Task: estimate the r2SCAN+U result for cobalt(II) bromide (Ibam).
Answer: theoretical direct gap Eg^dir 3.23 eV
In the lab, CoBr2 (P-3m1) shows a band gap of 3.0 eV (film, 1 layer, scanning tunnelling spectroscopy).

Task: estimate the HSE06 result for CeGaBr (P-3m1).
Answer: theoretical direct gap Eg^dir 0.35 eV

Task: estimate the HSE06 result for cubic BaF2 (Fm-3m).
Answer: theoretical direct gap Eg^dir 8.88 eV and theoretical fundamental gap including spin–orbit effects 8.75 eV
In experiments on it, the smallest direct gap is 11.0 eV (fluorite, single crystal, Γ15-Γ1 interband transition, above exciton peak, reflection spectra) and the band gap is 11.0 eV (cubic fluorite).

Task: estimate the r²SCAN result for sodium monouranate (Cmmm).
Answer: theoretical direct gap Eg^dir 2.28 eV and theoretical fundamental gap including spin–orbit effects 1.97 eV

Q: What does HSE06 give for K6Ge2O7 (P21/c)?
A: The theoretical direct gap Eg^dir is 4.90 eV and the theoretical fundamental gap including spin–orbit effects is 4.90 eV.

Task: estimate the HSE06 result for Ga1 Ge1 O3 (C2/c).
Answer: theoretical direct gap Eg^dir 3.25 eV

Task: estimate the HSE06 result for C22H32Na2O16 (P-1).
Answer: theoretical direct gap Eg^dir 4.27 eV and theoretical fundamental gap including spin–orbit effects 4.26 eV

Task: estimate the HSE06 result for chalcopyrite zinc silicon arsenide.
Answer: theoretical direct gap Eg^dir 1.75 eV and theoretical fundamental gap including spin–orbit effects 1.68 eV
When it is measured, the smallest direct gap is 2.13 eV (chalcopyrite, 298 K) and the band gap is 1.7 eV.

Task: estimate the HSE06 result for Ba4 Ca1 Ir3 O12 (C2/m).
Answer: theoretical direct gap Eg^dir 0.57 eV

Q: What does HSE06 give for Cd1 In4 Sb4 Te1 (P1)?
A: The theoretical direct gap Eg^dir is 0.51 eV and the theoretical fundamental gap including spin–orbit effects is 0.28 eV.

Q: What does HSE06 give for Fr1 Na2 Se4 Ta1 (I-42m)?
A: The theoretical direct gap Eg^dir is 2.92 eV, the theoretical fundamental gap including spin–orbit effects is 2.85 eV and the theoretical SOC-corrected minimum direct gap is 2.85 eV.

Q: What does HSEsol give for Be1 S4 Zn3 (I-42m)?
A: The theoretical direct gap Eg^dir is 3.95 eV, the density is 3.88 g/cm^3 and the energy relative to competing phases is 13 meV/atom.

Task: estimate the HSE06 result for RbIn(SeO3)2 (Pnma).
Answer: theoretical direct gap Eg^dir 4.83 eV and theoretical fundamental gap including spin–orbit effects 4.83 eV

Q: What does HSE06 give for HfTiO4 (P21212)?
A: The theoretical direct gap Eg^dir is 4.38 eV, the density is 7.19 g/cm^3 and the energy relative to competing phases is 56 meV/atom.
As measured, HfTiO4 (Pbcn) has a density of 7.21 g/cm³.

Q: What does HSE06 give for Br6 Li1 Mo1 Na1 (P-31c)?
A: The theoretical direct gap Eg^dir is 1.20 eV.

Task: estimate the HSE06 result for Ba3 Ge1 Mg1 N4 (Pnna).
Answer: theoretical direct gap Eg^dir 2.58 eV and theoretical fundamental gap including spin–orbit effects 2.37 eV

Q: What does HSE06 give for K2BaMnV2O8 (P-3m1)?
A: The theoretical direct gap Eg^dir is 4.47 eV, the density is 3.97 g/cm^3 and the energy relative to competing phases is -7 meV/atom.

Q: What does HSE06 give for C20H17O2P (Cc)?
A: The theoretical direct gap Eg^dir is 4.29 eV and the theoretical fundamental gap including spin–orbit effects is 4.29 eV.

Task: estimate the HSE06 result for niobium tetrafluoride (I4/mmm).
Answer: theoretical direct gap Eg^dir 2.65 eV

Task: estimate the r2SCAN+rVV10 result for Nb1 O4 Se1 (P-1).
Answer: theoretical direct gap Eg^dir 0.63 eV

Q: What does HSE06 give for Bi2 Mg4 Rb1 Sb1 (P4/mmm)?
A: The theoretical direct gap Eg^dir is 1.27 eV, the theoretical fundamental gap including spin–orbit effects is 0.77 eV and the theoretical SOC-corrected minimum direct gap is 0.81 eV.

Q: What does HSE06 give for Pd(NO3)2 (P21/c)?
A: The theoretical direct gap Eg^dir is 3.54 eV and the theoretical fundamental gap including spin–orbit effects is 3.53 eV.

Q: What does HSE06 give for Ca4 Hf1 N4 (P-1)?
A: The theoretical direct gap Eg^dir is 2.27 eV, the theoretical fundamental gap including spin–orbit effects is 2.14 eV, the density is 4.34 g/cm^3 and the energy relative to competing phases is -13 meV/atom.

Q: What does r2SCAN+U give for manganese metastannate (C2/c)?
A: The theoretical direct gap Eg^dir is 1.65 eV and the theoretical fundamental gap including spin–orbit effects is 1.50 eV.